Computed values

Calculations on n-type conduction in CsH2AsO4 in Fdd2, orthorhombic with HSE06 + SOC yield a 600 K Seebeck coefficient when doped to 1e+18 carriers per cubic centimeter of -492 uV/K, a 600 K Seebeck coefficient when doped to 1e+19 carriers per cubic centimeter of -296 uV/K and a 600 K Seebeck coefficient when doped to 1e+20 carriers per cubic centimeter of -123 uV/K.
Calculations on GeSi3C4 in P-4m2, tetragonal (uniaxial [001] strain of +3%, laterally clamped) with GFN1-xTB (tight binding) yield a strain-induced change in total energy of 10.01 meV per atom and a stress along the uniaxial loading direction (positive for tension) of 9.165 GPa.
With HSE06 + SOC, we obtain for CuPt-ordered Ga2AsP in R3m an intrinsic Seebeck coefficient along the a axis at 900 K of -269 uV/K and a Seebeck coefficient along c at zero doping and T = 900 K of -488 uV/K.
Calculations on Mg3Ti2O7 in Cmc21 with r²SCAN yield an upper limit of the energy barrier to polarisation reversal of 73.2 meV per atom, a polar double-well depth (upper bound) of 53.6 meV per atom, an ideal polarisation reversal field (upper limit) of 48.1 MV/cm and a nonpolar reference energy per atom above the polar state of 73.2 meV per atom.
Calculations on PuAmO3 in Pnma, orthorhombic with r²SCAN yield a mean atomic volume of 15.5 Å³ per atom.
With HSE12, we obtain for Nb5W3 in P4/mmm, tetragonal a mean atomic volume of 16.9 Å³ per atom.
Calculations on La11V4O26 in P-1, triclinic with r2SCAN+U yield a Pugh's ratio B/G of 2.31, a longitudinal sound velocity of 5.22 km/s, a shear sound velocity of 2.74 km/s, a v_m of 3.06 km/s, a Debye temp. of 361 K and a κ_ph,min of 0.94 W/(m·K).
Calculations on Fr4RhO5 in I4, tetragonal with r2SCAN shifted to the HSE06 gap yield a calculated E_onset − E_g of 0.02 eV, a direct absorption onset at α = 10 μm⁻¹ of 2.18 eV, an α_direct at λ = 589 nm of 0.00 per μm and an ideal PCE at 0.5 μm absorber thickness (direct transitions only) of 19.4 %.
Calculations on CaMnF4 in C2/c, monoclinic with r2SCAN+U yield a calculated band gap of 4.14 eV.
Calculations on MoNi5 in Cmmm, orthorhombic with r²SCAN yield a crystal density of 9.621 g/cm3, an average distance from each atom to its closest neighbor of 2.483 Å, a cell length a of 3.566 Å, a unit cell dimension b of 10.54 Å, a lattice parameter c of 3.577 Å and a ⟨d_NN⟩ (Mo site, 12-fold coordination) of 2.509 Å.
Calculations on In2Ga2SSe3 in Pm (-1% biaxial strain in the (001) plane) with PET-OMat-S+D3(BJ) (machine-learned potential) yield a lowest zone-center optical phonon frequency (negative if imaginary) of 46.67 cm-1.
Calculations on Y2Cu(SO4)2(TeO3)2 in P-1, triclinic (for T = 600 K) with r²SCAN yield a lattice component of thermal conductivity (κ_l) of 1.4 W/(m·K), a lattice thermal conductivity κ_pure of isotopically pure material of 1.4 W/(m·K), a phonon thermal conductivity for a grain size of 100 nm of 1.3 W/(m·K), a phononic thermal diffusivity of 0.49 mm²/s, a volumetric heat capacity at constant volume of 2.76 MJ/(m³ K) and a heat-capacity-weighted anharmonic phonon linewidth as a percentage of frequency of 6.0.
With r²SCAN, we obtain for La2Ni2In in P4/mbm, tetragonal an imaginary part of the interband dielectric function at 0.5 eV of 84, an imaginary part of the interband dielectric function at 0.75 eV of 55, an imaginary part of the interband dielectric function at 1 eV of 32, an imaginary part of the interband dielectric function at 1.25 eV of 26, an imaginary part of the interband dielectric function at 1.5 eV of 26 and an imaginary part of the interband dielectric function at 2 eV of 19.
Calculations on ScAgGe2 in P4/mmm with r²SCAN yield a shear modulus of elasticity of 23.9 GPa, a modulus of elasticity of 66.0 GPa, a Poisson ratio of 0.38, a crystal density of 6.94 g/cm3, a bulk modulus B of 91.7 GPa and an A^U of 1.4.
Calculations on AuCl2 in P-1, triclinic with r2SCAN+rVV10 yield a mean Au Bader volume of 21.1 Å^3 and a mean Cl Bader volume of 26.5 Å^3.
With r2SCAN+rVV10, we obtain for Sc2Co2GeSi in P4mm a mean atomic volume of 15.3 Å³ per atom.
With r²SCAN, we obtain for In2Mo3O12 in Pbcn, orthorhombic a strongest IR peak position of 871 cm-1, an I_IR of the strongest band of 2902 km/mol, a combined IR intensity of all vibrational modes of 13280 km/mol and a max. polar LO freq. of 1009 cm-1.
With HISS, we obtain for the Sr3Al2Ge2(010) surface in Immm, orthorhombic (12.0 Å thin film) a work function φ of 3.36 eV.
Calculations on CrP in Pnma, orthorhombic with r²SCAN yield a formation enthalpy of -0.57 eV per atom. Measurements on it find a formation enthalpy of -124.2 kJ/mol (298.15 K, chemical vapour transport equilibria).
With HSE, we obtain for SnGe3 in I-42d, tetragonal (remark: doubtful) a calculated minimum direct energy gap of 0.208 eV.
With HSE06 + SOC, we obtain for hole-type charge carriers in CdSnP2 chalcopyrite a maximum S²σ/τ at room temperature for abs(S) ≥ 100 μV/K of 11 ×10¹⁰ W/(m K² s).
Calculations on KMnScS3 in Cmcm, orthorhombic with r²SCAN yield a mean atomic volume of 23.1 Å³ per atom.
Calculations on a neutral vacant tantalum site (site 2 of 2) in Hf3Ta4C7 in C2/m, monoclinic (relative to the pure elements, supercell of 42 atoms) with r²SCAN yield a formation energy E_f of 4.30 eV.
With r2SCAN+rVV10 with HSE06 band edges, we obtain for a CoSi(110)/Ag3AsS3(11-20) stack (remark: this method failed a lab check: a barrier's change between two metals on one substrate) a Schottky barrier Φ_n of 0.910 eV and a Schottky barrier Φ_p of 0.866 eV.